Computed values

| Compound | Symmetry | System | Method | Remark | Result | measured |
|---|---|---|---|---|---|---|
| VIrCoGa | F-43m | - | HSE | doubtful | calculated band gap 0.85 eV | - |
| SrPd9Al2 | I41/amd, tetragonal | - | r²SCAN | - | formation energy -0.62 eV per atom | - |
| NbPt2SSe5 | P3m1 | at 3 GPa | PBEsol+DMFT | - | largest lasting moment of a d shell in the paramagnet 0.240 μB; largest instantaneous moment of a d shell 1.721 μB; mass enhancement of the quasiparticles 1.149 | - |
| Sc3AgAu2 | P4/mmm | - | r²SCAN | - | states at the Fermi level 0.62 per eV per atom | - |
| Na2CuP | Cmcm, orthorhombic | at 300 K | r²SCAN | - | lattice thermal conductivity 3.0 W/(m K); isotopically pure lattice thermal conductivity 3.1 W/(m K); lattice thermal conductivity in 100 nm grains 2.6 W/(m K); lattice thermal diffusivity 1.5 mm²/s; isochoric heat capacity 2.00 MJ/(m³ K); heat capacity weighted anharmonic linewidth percent of frequency 2.6 | - |
| SrCuIn | C2/m, monoclinic | - | r²SCAN | - | formation energy -0.32 eV per atom | - |
| USiSe | I4/mmm, tetragonal | - | HSE | - | calculated band gap 0.00 eV | - |
| ScZn3AlO6 | R3m | at 1.5 GPa | GW (G0W0 from r2SCAN) | - | calculated smallest direct gap 4.185 eV | - |
| α-manganese tetrafluoride | - | (001) surface | r2SCAN+U | - | surface energy 0.25 J/m² | - |
| calcium pyroniobate | C2/m, monoclinic | - | HSE | - | volume 16.0 Å³ per atom | Ca2Nb2O7 (Pna21): volume = 12.72 Å³/atom (diffraction) |
| H2InCl5 | P1, triclinic | on the lattice of H2GaCl5 | rVV10 | without LO-TO splitting | highest zone-center phonon 2612 cm⁻¹ | - |
| Sn3As2Se6 | P-3 | Pb substituting for Sn (6-fold site), 1 in 9 | HSE | - | calculated widest gap near the Fermi level 0.468 eV; calculated gap between filled and empty levels 0.468 eV | - |
| Sr5AuBi3 | P63/mcm, hexagonal | - | r2SCAN+rVV10 | - | volume 34.5 Å³ per atom | - |
| Mg3Rh3CuZn2 | P-62m, hexagonal | - | r²SCAN | - | interband ε2 (3 eV) 12; interband ε2 (5 eV) 6.3 | - |
| YRhAl5 | P4/mmm | - | r²SCAN | - | resistivity times mean free path along worst axis 26.8 ×10⁻¹⁶ Ω m² | - |
| ZrNi2Ge | P63/mmc, hexagonal | +1.6% biaxial strain in the (0001) plane | PBEsol+DMFT | - | calculated band gap 0.00 eV | - |